PBEsol+DMFT run on Au5NiSb (P4/mmm), on the lattice of Au5NiAs finished: electronic heat capacity coefficient γ = 13.986 mJ/(mol K²)
PBEsol+DMFT run on Cu3Ni (Pm-3m) finished: electronic heat capacity coefficient γ = 5.836 mJ/(mol K²)
PBEsol+DMFT run on VMnFeGa (P-43m) finished: electronic heat capacity coefficient γ = 31.596 mJ/(mol K²)
PBEsol+DMFT run on Sc5Co4Ga (P4/mmm), +2.4% uniaxial strain along [100], other dimensions held finished: electronic heat capacity coefficient γ = 20.00 mJ/(mol K²)
PBEsol+DMFT run on Ni2S (Cmcm) finished: electronic heat capacity coefficient γ = 11.955 mJ/(mol K²)
PBEsol+DMFT run on ZrW2MoN2 (P4mm), (110) face, 8.5 Å film finished: electronic heat capacity coefficient γ = 10.182 mJ/(mol K²)
PBEsol+DMFT run on Ti2SSeTe2 (P3m1), on the lattice of Hf2SSeTe2 finished: electronic heat capacity coefficient γ = 3.696 mJ/(mol K²)
PBEsol+DMFT run on VCo (Pm-3m) finished: electronic heat capacity coefficient γ = 25.72 mJ/(mol K²)
PBEsol+DMFT run on Sr2Ru4Ge2AsP (Amm2) finished: electronic heat capacity coefficient γ = 10.57 mJ/(mol K²)
PBEsol+DMFT run on CoAgCuAl5 (P3m1) finished: electronic heat capacity coefficient γ = 6.088 mJ/(mol K²)
PBEsol+DMFT run on MgTaRh2 (P4/mmm), on the lattice of MgWRh2 finished: electronic heat capacity coefficient γ = 7.640 mJ/(mol K²)
PBEsol+DMFT run on FeCoSn4 (I422) finished: electronic heat capacity coefficient γ = 18.288 mJ/(mol K²)
PBEsol+DMFT run on CuCoP (F-43m) finished: electronic heat capacity coefficient γ = 8.499 mJ/(mol K²)
PBEsol+DMFT run on MoSi5Ge6 (P3m1) finished: electronic heat capacity coefficient γ = 8.50 mJ/(mol K²)
PBEsol+DMFT run on YCoGe (P4/nmm) finished: electronic heat capacity coefficient γ = 7.947 mJ/(mol K²) [experimental value: YCoGe (Pnma): Sommerfeld coefficient = 6.6 mJ/(mol K²) (below 10 K, from the specific heat, on a single crystal)]
PBEsol+DMFT run on NiCoS2 (P-4m2), +1.5% uniaxial strain along [100] finished: electronic heat capacity coefficient γ = 15.372 mJ/(mol K²)
PBEsol+DMFT run on ScRhGaAl4 (P4/mmm) finished: electronic heat capacity coefficient γ = 4.697 mJ/(mol K²)
PBEsol+DMFT run on IrPtNi3Al5 (P4mm) finished: electronic heat capacity coefficient γ = 9.05 mJ/(mol K²)
PBEsol+DMFT run on Rh3NiAl2 (P4/mmm) finished: electronic heat capacity coefficient γ = 36.018 mJ/(mol K²)
PBEsol+DMFT run on Ru3NiAl6 (Amm2) finished: electronic heat capacity coefficient γ = 11.59 mJ/(mol K²)
PBEsol+DMFT run on RuN2 (ruthenium dinitride) (Pnnm) finished: electronic heat capacity coefficient γ = 3.879 mJ/(mol K²)
PBEsol+DMFT run on Ti4N3SO (Cm), +0.8% biaxial strain in the (001) plane finished: electronic heat capacity coefficient γ = 11.646 mJ/(mol K²)
PBEsol+DMFT run on TiCoNi2 (P4/mmm), -1% biaxial strain in the (001) plane finished: electronic heat capacity coefficient γ = 21.056 mJ/(mol K²)
PBEsol+DMFT run on Ta3NbN5 (Cm) finished: electronic heat capacity coefficient γ = 3.726 mJ/(mol K²)
PBEsol+DMFT run on D019 WCo3 (P63/mmc), -2% biaxial strain in the (0001) plane finished: electronic heat capacity coefficient γ = 18.132 mJ/(mol K²)
PBEsol+DMFT run on layered LiMoO2 (R-3m) finished: electronic heat capacity coefficient γ = 2.568 mJ/(mol K²)
PBEsol+DMFT run on Co2Sn3Pb (Fmm2) finished: electronic heat capacity coefficient γ = 11.100 mJ/(mol K²)
PBEsol+DMFT run on TiNbAlC (P63mc) finished: electronic heat capacity coefficient γ = 3.368 mJ/(mol K²)
PBEsol+DMFT run on PdAu2 (Cmcm) finished: electronic heat capacity coefficient γ = 2.259 mJ/(mol K²)
PBEsol+DMFT run on YNbN2 (P3m1), P3m1 order with 25% unlike pairs finished: electronic heat capacity coefficient γ = 1.604 mJ/(mol K²)
PBEsol+DMFT run on HfVSe4 (P21/m), sheet, 1 layer finished: electronic heat capacity coefficient γ = 25.350 mJ/(mol K²)
PBEsol+DMFT run on PdNi2P (Cmcm), (010) face, 8.3 Å film finished: electronic heat capacity coefficient γ = 7.516 mJ/(mol K²)